Simulation summary

compound	space group	system	functional	remark	result	experiment
TaHfMoRh	P4mm, tetragonal	using the TaNbMoRh cell parameters	r2SCAN meta-GGA	-	electronic density of states near the Fermi level (within about 0.2 eV) 0.489 states/eV per atom; direction-averaged ω_p 3.777 eV; in-plane Drude plasma frequency 4.162 eV; intraband plasma frequency ω_p (E ∥ c) 2.856 eV; orientation-averaged ρλ product 19.30 10⁻¹⁶ Ω m²; basal-plane ρλ 15.44 10⁻¹⁶ Ω m²	-
PbBiO2Cl	Cmcm	on the r2SCAN structure	QSGW with the vertex	-	calculated band-gap energy 4.02 eV	optical gap 2.45 eV (at an unstated temperature, by diffuse reflectance, on a powder)
Y6As3TeS2	C2/m, monoclinic	-	r2SCAN meta-GGA	-	ρλ along the worst axis 25.5 ×10⁻¹⁶ Ω m²	-
NaNbO3	P4mm, tetragonal	shear strain of +5.4% between the [001] and [110] directions	GLLB-SC	doubtful	reciprocal of the direction-averaged inverse hole effective mass 1.673 m_0	-
SrPd3B	Pm-3m, cubic	-	r2SCAN meta-GGA	-	mean atomic volume 16.6 Å3/atom	-
Co3Zn2	P4_12_12, tetragonal	-	r2SCAN meta-GGA	-	calculated band-gap energy 0.00 eV	-
Fe3B2	Immm	-	r2SCAN meta-GGA	-	d ln μ/d ln V of the magnetic moment μ 0.93; bulk modulus 221 GPa	-
BaAgSb(10-12) slab	P6_3/mmc, hexagonal	AgSb-terminated, with 2 Ba beneath	r²SCAN+rVV10	-	outward displacement of the outermost Ag atoms relative to the slab centre -0.21 Å; outward displacement of the outermost Sb atoms relative to the slab centre -0.11 Å	-
Rh6In3Sn2B2	P-62m, hexagonal	-	r2SCAN meta-GGA	-	elastic tensor component C11 241 GPa; elastic tensor component C12 114 GPa; elastic tensor component C13 101 GPa; elastic tensor component C33 343 GPa; elastic tensor component C44 67.5 GPa	-
AsS2	P2_1, monoclinic	vacant arsenic site (Va_As), Wyckoff site 2a, x = 0.27, y = 0.28, z = 0.94	r²SCAN+rVV10 with HSE06 band edges	From another starting structure this defect rearranged the whole cell, so a lower form exists, its energies are upper limits, and its levels may be wrong	emission linewidth at 300 K for electron capture by the 0 charge state 0.42 eV	-
Pd2RhO4	C2/m, monoclinic	-	r2SCAN meta-GGA	-	Pd-4d N(E_F) per eV per Pd atom 0.13; Rh-4d N(E_F) per eV per Rh atom 0.58; O-2p N(E_F) per eV per O atom 0.18	-
Cd4ZnSe5	R3m, rhombohedral	selenium-on-zinc antisite (Se_Zn), in the growth limit that most favours this defect	r²SCAN+rVV10 with HSE06 band edges	-	formation energy with the Fermi level at midgap 0.97 eV	-
bixbyite In2O3	Ia-3	C on O's site next to Ge on In's site	r2SCAN meta-GGA	the host may rearrange around C_O–Ge_In(+7); C_O–Ge_In(+7) may not be converged; the host may rearrange around C_O–Ge_In(+5); C_O–Ge_In(+5) may not be converged	(7+/5+) CTL above the VBM -0.02 eV	-
SrCa2Se3	P-3m1	-	r²SCAN+rVV10	-	√⟨u²⟩ per Cartesian component for Sr at 298 K 0.091 Å; √⟨u²⟩ per Cartesian component for Ca at 298 K 0.095 Å; √⟨u²⟩ per Cartesian component for Se at 298 K 0.091 Å	-
tetragonal NbRu(101)/cubic SrS(100)	-	-	r²SCAN+rVV10	-	closest atomic contact across the interface 2.62 Å; interface dipole 2.52 eV	-
Ga7AlO12(001) slab	P-1, triclinic	O-terminated, with 2 Ga, O and 2 O beneath, from the bulk band edges	r2SCAN meta-GGA	-	surface EA 4.15 eV	-
PtF2	Pa-3, cubic	-	r2SCAN meta-GGA	-	ΔH_f -0.76 eV atom⁻¹	-
Sr2Mg2SiGe	P4mm, tetragonal	-1.5% strain applied along the [110] axis	DFT (PBEsol)	-	mean atomic volume 25.1 Å3/atom	-
HfCo2P2	I4/mmm	-	r2SCAN meta-GGA	-	ε″ (interband, 0.5 eV) 66; ε″ (interband, 0.75 eV) 48; ε″ (interband, 1 eV) 32; ε″ (interband, 1.25 eV) 31; ε″ (interband, 1.5 eV) 29; ε″ (interband, 2 eV) 20	-
Rh3IrGe4	Pm	(011) surface, ending in 2 Ge over 2 Rh and, on the other side, ending in 2 Ge over RhIr	r2SCAN meta-GGA	-	mean E_surf 1.37 J m-2; mean tensile surface stress averaged over in-plane directions 0.2 N/m	-
Sr4CdSnP2As2	Pm, monoclinic	-	MACE-MPA-0 (machine-learned potential)	-	lowest Γ-point phonon frequency excluding acoustic modes (imaginary reported as negative) 33.85 cm-1	-
MoZrSeTe3	P3m1, trigonal	-	optB86b-vdW	-	electronic density of states near the Fermi level (within about 0.4 eV) 0.374 states/eV per atom	-
Be2PN3	Cmc2_1, orthorhombic	nitrogen self-interstitial (N_i)	r²SCAN with HSE06 band edges	-	(2+/1+) CTL above the VBM 1.70 eV; (2+/1+) CTL below the CBM 4.63 eV; (1+/0) CTL above the VBM 1.74 eV; (1+/0) CTL below the CBM 4.59 eV; (0/1−) CTL above the VBM 2.65 eV; (0/1−) CTL below the CBM 3.68 eV	-
Y5ScIr6	Cmmm, orthorhombic	-	r2SCAN meta-GGA	-	bare Drude plasma energy 5.16 eV; smallest principal value of unscreened ħω_p 4.55 eV; lowest volume plasmon energy E_p 11.19 eV; localised surface plasmon Q factor (−ε_1/ε_2) for 633 nm light 0.91; solar-weighted absorptance of an optically thick sample 36 %; daylight transmission at 10 nm thickness 47 %	-